Within r²SCAN+rVV10, monoclinic Rb₂CeI₄Br₂ (C2/m) is found to have a volume per atom of 40.8 Å³ per atom.
Within r²SCAN, cubic RhZn₃Ga (P2₁3) is found to have a volume per atom of 14.2 Å³ per atom.
Within r²SCAN, cubic Gd₄MgRh (F-43m) is found to have a volume per atom of 27.7 Å³ per atom.
trigonal PtAuBi₂ (P-3m1) was studied in HSE06, where its volume per atom equals 24.3 Å³ per atom.
When C8H7Br3N2O3 (P-1) is measured, the volume is 13.27 Å³/atom (273 K, diffraction). Within r²SCAN+rVV10, triclinic C₈H₇Br₃N₂O₃ (P-1) is found to have a volume per atom of 12.8 Å³ per atom.
Within GFN1-xTB (tight binding), rhombohedral Ge₂Si₃C₂ (R3m) (external pressure of 4.5 GPa) is found to have a volume per atom of 15.8 Å³ per atom.
rhombohedral magnesium nitride chloride (R-3m) was studied in AM05, where its volume per atom equals 14.0 Å³ per atom.
As measured, ZrSiS (P4/nmm) has a volume of 16.86 Å³/atom (diffraction). tetragonal zirconium silicon sulfide (P4/nmm) was studied in PBEsol, at 300 K with vibrations, on the crystal relaxed again in that, where its volume per atom equals 16.7 Å³ per atom.
Within r²SCAN, tetragonal Sr₂Au₅Ga₂ (P4/mmm) is found to have a volume per atom of 21.8 Å³ per atom.
Experiment gives KIO3 (P1) a volume of 17.78 Å³/atom (diffraction). hexagonal potassium iodate (P6₃) was studied in r²SCAN, where its volume per atom equals 24.2 Å³ per atom.
Within r²SCAN, tetragonal SrMg₆Ag₂ (P4/mmm) is found to have a volume per atom of 23.9 Å³ per atom.
Within r²SCAN, Ba2CaNpO6 (P21/c) is found to have a volume per atom of 16.2 Å³ per atom.